[r²SCAN] B1 Ge1 Ir3 (P2₁/m, #11): Ir–B nearest-neighbor distance = 2.16 Å, Ir–Ge nearest-neighbor distance = 2.51 Å
[HSE06 with spin–orbit coupling] B4 Bi1 Ga3 O12 (R32, #155), free carriers (electrons): S at carrier concentration 1e+18 cm⁻³ and T = 900 K = -789 μV/K, S at carrier concentration 1e+19 cm⁻³ and T = 900 K = -590 μV/K, S at carrier concentration 1e+20 cm⁻³ and T = 900 K = -392 μV/K, S at carrier concentration 1e+21 cm⁻³ and T = 900 K = -190 μV/K
[r2SCAN+rVV10] P2 Sr3 (P-3m1, #164): ΔHf = -1.3 eV per atom [measured: P2 Sr3 (phase not stated): formation enthalpy = -152 kcal/mol, or -1.32 eV/atom (298 K)]
[r²SCAN] Ag1 Au2 Mg4 (R-3m, #166): wavelength of the reflectance dip = 490 nm, R_min at the reflectivity dip = 61 %
[r²SCAN] Ba2GaGe (Amm2): Ga–Ge nearest-neighbor distance = 2.67 Å, Ba–Ge nearest-neighbor distance = 3.46 Å, Ba–Ga nearest-neighbor distance = 3.47 Å
[r²SCAN] Co7 Ir3 (C2/m, #12): average volume of cobalt atoms by Bader partitioning = 10.2 Å³, average volume of iridium atoms by Bader partitioning = 16.8 Å³
[r2SCAN with HSE06 band edges] Ag1 As1 Mg1 O4 (I-4, #82), missing oxygen atom (remark: further charges may be stable): zero-phonon line energy E_ZPL for capture of an electron by the defect with charge +1 = 2.53 eV, reorganisation energy λ for electron capture by a centre of charge +1 = 0.57 eV, average phonon energy for electron capture in charge state +1 = 51 meV, lower-bound estimate of the Huang–Rhys parameter S for electron trapping in charge state +1 = 11.3, configuration-coordinate crossing-point barrier for electron capture by the +1 charge state = 1.68 eV, emission peak energy for radiative electron capture in charge state +1 = 1.96 eV
[HSE06] KBiO2 (C2/c): a-axis length = 7.905 Å, unit cell dimension b = 8.215 Å, lattice parameter c = 5.960 Å, density ρ = 5.889 g cm⁻³, average nearest-neighbour interatomic distance = 2.228 Å, ∠(a, c) of the conventional cell = 125.3 ° [measured: a = 7.831, b = 7.909, c = 5.969 Å (single crystal, single-crystal diffraction, on the paper's own axes)]
[r²SCAN] A15 Mo3Sn (Pm-3n), (100) surface, ending in half a plane of Mo over Mo2Sn: surface energy γ = 2.1 J/m²
[LDA] Ag1 Ti2 (I4/mmm, #139): electronic DOS in a window of about ±0.4 eV centered on the Fermi energy = 0.846 states/eV per atom
[r²SCAN] Cd2 F9 K3 Li1 (P-3m1, #164): plasma energy = 0.94 eV, RMS Fermi velocity = 1.74 ×10⁵ m/s, ρ·λ = 101 ×10⁻¹⁶ Ω m², ħω_p,min = 0.61 eV, ωp,max = 1.07 eV, product of resistivity and electron mean free path along the most favourable axis = 79.1 ×10⁻¹⁶ Ω m²
[BEEF-vdW] Au1 Zn2 Zr1 (F-43m, #216), substitutional aluminum on the zinc site (next to 4 Au and 4 Zn), 1 of 16 replaced: electronic DOS in a window of about ±0.4 eV centered on the Fermi energy = 0.373 states/eV per atom